With EAM (force field), we obtain for Ag2CuAl (space group P3m1) a mean atomic volume of 15.8 Å³ per atom.

Calculations on WSi2As2P2 (space group R3m) with r2SCAN+rVV10 yield a mean atomic volume of 19.8 Å³ per atom.

Calculations on Ni2NbGe (space group Fm-3m) with r2SCAN yield a mean atomic volume of 13.1 Å³ per atom.

With r2SCAN+rVV10, we obtain for RbOH·3H2O (space group Amm2) a mean atomic volume of 8.7 Å³ per atom.

Calculations on Rb2PbSnPo4 (space group I-42m) with r2SCAN+rVV10 yield a mean atomic volume of 39.7 Å³ per atom.

Calculations on MoW2 (space group I4/mmm) with PBEsol yield a mean atomic volume of 15.6 Å³ per atom.

Calculations on vacancy-ordered double perovskite cesium hexachlorostannate(IV) (at 3 gigapascals) with PET-OMAD-S (machine-learned potential) yield a mean atomic volume of 26.2 Å³ per atom. In the lab, Cs2SnCl6 (Fm-3m) at ambient pressure shows a volume of 30.78 Å³/atom (diffraction).

With r2SCAN, we obtain for 4H-strontium manganese trioxide (space group P6_3/mmc) a mean atomic volume of 11.6 Å³ per atom. When SrMnO3 (P63/mmc) is measured, the volume is 11.64 Å³/atom (diffraction).

With r2SCAN+rVV10, we obtain for RaAgTeF (space group P4/nmm) a mean atomic volume of 25.8 Å³ per atom.

Calculations on ordered ScSe0.5S0.5 (space group P4/mmm) with PET-OMAD-S (machine-learned potential) yield a mean atomic volume of 18.3 Å³ per atom.

With rev-vdW-DF2, we obtain for CdCuO2 (space group P4/mmm) a mean atomic volume of 11.7 Å³ per atom.

Calculations on Bi2HgSe2Br4 (space group C2/m) with r2SCAN yield a mean atomic volume of 30.5 Å³ per atom.